DFT results

Calculations on AgZnGaS3 (space group Cm, no. 8) (under biaxial strain of +2% in the (001) plane) with r²SCANh yield a theoretical band gap of 1.78 eV.

With HSE06, we obtain for SrErInBr6 (space group P-31c, no. 163) (remark: 4f levels left out) a theoretical band gap of 3.89 eV.

Calculations on KSeO3F (space group P-3m1) with r²SCAN yield a theoretical band gap of 4.38 eV.

With HSE06, we obtain for Cs3RbCu2P2 (space group Pm) a theoretical band gap of 1.50 eV.

Calculations on Be4CdTe5(100) (space group I-4m2, no. 119) (8.1 Å slab) with HSE06 yield a theoretical band gap of 2.06 eV.

Calculations on Ba3Mg4Si4 (space group Immm, no. 71) with r²SCAN yield a theoretical band gap of 0.00 eV.

Calculations on Mn5Si2O10 (space group P21/c, no. 14) with HSE06 yield a theoretical band gap of 2.86 eV.

With LDA, we obtain for Ca3Sn2PbTe6 (space group C2/m, no. 12) a theoretical band gap of 0.38 eV.

Calculations on Ba2HfSe4 (space group I4/mmm, no. 139) (under biaxial strain of +1% in the (001) plane) with HSE06 yield a theoretical band gap of 1.16 eV.

With B3LYP, we obtain for Sr2LiZn2Sb3 (space group P63/mmc, no. 194) (at p = 0.5 GPa) (remark: doubtful) a theoretical band gap of 0.24 eV.

With HISS, we obtain for CoGa2Se4 (space group I-42m) (-0.75% biaxial strain in the (001) plane) a theoretical band gap of 2.83 eV.

Calculations on BAl4NAs4 (space group Imm2) with PBEsol yield a theoretical band gap of 0.00 eV.

With HSE06, we obtain for Sr2Ta2O7 (space group Cmc21, no. 36) a theoretical band gap of 4.49 eV. Measurements on Sr2Ta2O7 (Cmcm) find a band gap of 4.6 eV.

Calculations on Na2Te (space group Fm-3m) with HSE06 yield a theoretical band gap of 2.88 eV.

Calculations on a thin (0001)-oriented layer of Ir3Rh (t ≈ 11 Å, outermost Ir atoms replaced with Cu) with PBEsol yield a theoretical band gap of 0.00 eV.

Calculations on BN (space group F-43m, no. 216) with r²SCAN0 yield a theoretical band gap of 6.91 eV. In experiments on it, the band gap is 6.4 eV (zincblende, 300 K, indirect).

Calculations on Co2Rh3Pt4 (space group C2/m) with r²SCAN yield a theoretical band gap of 0.00 eV.

With PBEsol, we obtain for Pb2ZnWO6 (space group Fm-3m, no. 225) a theoretical band gap of 2.58 eV.

Calculations on KCdFBrCl (space group P1, no. 1) with HSE06 yield a theoretical band gap of 4.79 eV.

With HSE06, we obtain for Zr2RuPdSb2 (space group I-42d, no. 122) a theoretical band gap of 1.18 eV.

With r²SCAN+rVV10, we obtain for NiVTeS3 (space group P-1, no. 2) a theoretical band gap of 0.00 eV.

With DD-RSH-CAM with spin-orbit coupling, we obtain for Ba2MoO5 (space group I4cm) a theoretical band gap of 5.70 eV.

With G₀W₀@r²SCAN, we obtain for cristobalite-like BPO4 (using the r²SCAN-relaxed structure) a theoretical band gap of 11.24 eV.

Calculations on ordered GeTe0.75Se0.25 (space group R3m, no. 160) with HSE06 (remark: without spin-orbit coupling) yield a theoretical band gap of 0.07 eV.

Calculations on Cu7Cd (space group Fm-3m, no. 225) with M06-SX yield a theoretical band gap of 0.00 eV.

Calculations on Ba2Ni5Ge4 (space group C2/m, no. 12) with HSE06 yield a theoretical band gap of 0.00 eV.

With HSE06, we obtain for Mg3La4Sn (space group R-3m) (on the lattice of Mg3Y4Sn) a theoretical band gap of 0.00 eV.

Calculations on CaAlAsO4 (space group Ccc2, no. 37) with DD-r²SCANH with spin-orbit coupling yield a theoretical band gap of 6.03 eV.

Calculations on In4B3P7 (space group Imm2) with PBEsol yield a theoretical band gap of 0.30 eV.

With LDA, we obtain for LiCl (space group F-43m, no. 216) a theoretical band gap of 5.86 eV. Experimentally, LiCl (NaCl structure, Fm-3m) has a band gap of 9.3 eV.

Calculations on MnAl2Po4 (space group I-42m, no. 121) with r²SCAN+rVV10 yield a theoretical band gap of 0.85 eV.

Calculations on AgAlSTe (space group I212121, no. 24) with HSE06 yield a theoretical band gap of 1.93 eV.